Calculated properties

According to r2SCAN meta-GGA, LaPd5As [P4/mmm] has an energy above hull of 59 meV/atom, a cohesive energy of 4.54 eV/atom, a states at Fermi level of 0.38 per eV per atom, an unenhanced Sommerfeld coefficient of 6.23 mJ/(mol K²) and a density of 9.93 g/cm³.
According to r2SCAN meta-GGA, Y12Ni6Pt [Im-3] has an energy above hull of 55 meV/atom, a cohesive energy of 4.72 eV/atom, a states at Fermi level of 0.94 per eV per atom, an unenhanced Sommerfeld coefficient of 42.2 mJ/(mol K²), a density of 6.06 g/cm³ and a formation energy with spin-orbit coupling of -0.346 eV/atom.
At the PBEsol+DMFT level, Rh3Ni7 [C2/m] (under biaxial strain of -2% in the (100) plane) shows an electronic heat capacity coefficient γ of 83.96 mJ/(mol K²).
According to PBEsol+DMFT, Cr2N [P42/mnm] has an electronic heat capacity coefficient γ of 14.820 mJ/(mol K²).
At the r2SCAN meta-GGA level, ZnSeO3 [Pnma] shows an isochoric heat capacity (50 K) of 17.5 J/(mol K), an isochoric heat capacity (100 K) of 45.5 J/(mol K), an isochoric heat capacity (200 K) of 79.5 J/(mol K), an isochoric heat capacity (298 K) of 97.5 J/(mol K), an isochoric heat capacity (600 K) of 116.0 J/(mol K) and an isochoric heat capacity (1000 K) of 121.5 J/(mol K).
According to r2SCAN, harmonic, at constant volume, Ca2CuAg [Amm2] has a harmonic heat capacity at 298 K by r2SCAN of 96.8 J/(mol K).
According to r2SCAN+rVV10, merenskyite (PdTe2) has an energy above hull of 0.0 meV/atom, a cohesive energy of 3.50 eV/atom, a states at Fermi level of 0.47 per eV per atom, an unenhanced Sommerfeld coefficient of 3.33 mJ/(mol K²), a density of 8.18 g/cm³ and a formation energy with spin-orbit coupling of -0.344 eV/atom. When PdTe2 (P-3m1) is measured, the Sommerfeld coefficient is 6 mJ/(mol K²) (from 0.4 to 3 K, from the normal state's heat capacity, on a single crystal), the density is 8.33 g/cm³ (Cd(OH)2 (C6) type, single crystal, pycnometry) and the formation enthalpy is -75.75 kJ/mol (298.15 K, solution calorimetry).
According to r2SCAN meta-GGA, La2Ni3ZnSn4 [P-4m2] has an energy above hull of 34 meV/atom, a cohesive energy of 4.21 eV/atom, a states at Fermi level of 0.46 per eV per atom, an unenhanced Sommerfeld coefficient of 10.8 mJ/(mol K²), a density of 7.92 g/cm³ and a formation energy with spin-orbit coupling of -0.575 eV/atom.